{"compound": "hcp osmium", "system": "-1.6% biaxial strain parallel to (0001)", "method": "PBEsol", "length of lattice vector a [angstrom]": 2.684, "unit-cell parameter c [angstrom]": 4.341, "density ρ [g/cm^3]": 23.32, "average nearest-neighbor distance ⟨dNN⟩ [angstrom]": 2.667, "distance from osmium to the closest atom in its first coordination shell [angstrom]": 2.667, "maximum first-shell bond length around osmium [angstrom]": 2.684, "measured": "unstrained Os (P63/mmc): density = 22.48 g/cm³ (directly measured); unstrained Os (hexagonal, P63/mmc): a = 2.74 Å"}
{"compound": "Pu2MgB2", "space_group": "P-3m1", "method": "PBE", "cell volume per atom [Å³ per atom]": 16.4}
{"compound": "rhombohedral Cd5SeTe4", "space_group": "R3m, #160", "system": "-2.4% biaxial strain parallel to (0001)", "method": "PET-OMat-S (machine-learned potential)", "cell volume per atom [Å³ per atom]": 34.0}
{"compound": "orthorhombic Ni3Re4Mo", "space_group": "Amm2, #38", "method": "r2SCAN", "density ρ [g/cm^3]": 15.98, "decomposition energy ΔEd (compound minus competing phases) [meV/atom]": 119, "E_coh per atom [eV atom⁻¹]": 6.20, "N(EF) [per eV per atom]": 0.75}
{"compound": "KYS2", "space_group": "R-3m", "method": "PBEsol", "length of lattice vector a [angstrom]": 3.991, "unit-cell parameter c [angstrom]": 21.71, "density ρ [g/cm^3]": 3.196, "average nearest-neighbor distance ⟨dNN⟩ [angstrom]": 2.839, "distance from sulfur to the closest atom in its first coordination shell [angstrom]": 2.736, "maximum first-shell bond length around sulfur [angstrom]": 2.736, "measured": "a = 4.022 Å (X-ray diffraction)"}
{"compound": "magnesiochromite (magnesium chromite)", "method": "PET-OMat, quasi-harmonic to first order, on a structure that the potential relaxed and DFT didn't", "average linear thermal expansion coefficient at 300 K (machine-learning potential) [10⁻⁶/K]": 5.8, "MLIP-predicted mean CLTE, 300 K to 1000 K [10⁻⁶/K]": 7.6, "MLIP-predicted mode-averaged Gruneisen parameter at T = 300 K": 1.01, "thermal pressure coefficient at 300 K from a machine-learning potential [MPa/K]": 2.76, "axial thermal expansivity along a at T = 300 K using a machine-learned force field [10⁻⁶/K]": 5.8, "linear thermal expansion coefficient along the b axis at 300 K from a machine-learned potential [10⁻⁶/K]": 5.8, "measured": "linear thermal expansion coefficient = 5.5 10⁻⁶/K (295 K, compiled room-temperature measurements)"}
{"compound": "KSrPdH4", "space_group": "I4mm", "method": "r2SCAN", "cell volume per atom [Å³ per atom]": 14.8}
{"compound": "rhombohedral RhLiS2", "space_group": "R-3m, #166", "system": "temperature: 300, bands: hse06, carriers: holes, doping: 19", "method": "AMSET without the carriers' screening of phonons (r2SCAN's bands fitted to HSE06's, with spin-orbit coupling)", "hole mobility at 300 K (AMSET) [cm² V⁻¹ s⁻¹]": 9, "μh (AMSET, 300 K, second-best axis) [cm² V⁻¹ s⁻¹]": 11, "polar optical phonon (POP) fraction of intrinsic hole scattering at 300 K [%]": 88, "polar optical phonon scattering rate of holes in the pure crystal at 300 K [per ps]": 104.5, "AMSET-calculated mobility at 300 K for a hole concentration of 10¹⁹ cm⁻³ [cm² V⁻¹ s⁻¹]": 7, "AMSET electrical conductivity at 300 K for a hole concentration of 10¹⁹ cm⁻³ [S/cm]": 11}
{"compound": "CsTlPo2", "space_group": "I4/mcm", "method": "r2SCAN+rVV10", "shear modulus G [GPa]": 8.3, "Young's modulus E [GPa]": 21.4}
{"compound": "hexagonal WCaP2", "space_group": "P6_3/mmc, #194", "method": "r2SCAN+rVV10", "net magnetic moment μ [μ_B/atom]": 0.00}
{"compound": "osarsite (OsAsS)", "space_group": "P2_1/c, #14", "method": "r2SCAN", "density ρ [g/cm^3]": 10.03, "decomposition energy ΔEd (compound minus competing phases) [meV/atom]": -50, "E_coh per atom [eV atom⁻¹]": 5.09, "measured": "density = 10.03 g/cm³ (arsenopyrite type, 298 K, X-ray density)"}
{"compound": "trigonal TaZr2C3", "space_group": "P-3m1, #164", "method": "PBEsol", "phonon-limited electrical resistivity at 300 K in the lowest-resistivity direction [micro-ohm cm]": 16.76, "resistivity anisotropy ρ_max/ρ_min": 1.16, "electron-phonon resistivity at 77 K in the Ziman approximation [micro-ohm cm]": 1.72, "phonon-limited (1/ρ)(dρ/dT) at T = 300 K [% per K]": 0.47, "Drude relaxation time at 300 K [fs]": 10.1, "plasma frequency (PBEsol) [eV]": 5.13}
{"compound": "NaCaScO3", "space_group": "C2/m", "method": "r2SCAN", "ΔEf [eV atom⁻¹]": -3.13}
{"compound": "cubic elemental iron", "space_group": "Fm-3m, #225", "system": "(001) facet, 13.6 Å slab", "method": "PBEsol", "remark": "doubtful", "D(E) averaged from about 0.2 eV below to about 0.2 eV above EF [states/eV per atom]": 1.901}
{"compound": "Na2AgBr3", "space_group": "P-3m1", "method": "optB86b-vdW", "density ρ [g/cm^3]": 4.29, "decomposition energy ΔEd (compound minus competing phases) [meV/atom]": 11}
{"compound": "ScAlO3", "space_group": "I4/mcm", "system": "at 4 GPa", "method": "WC", "electron effective mass m* [m_e]": 1.14}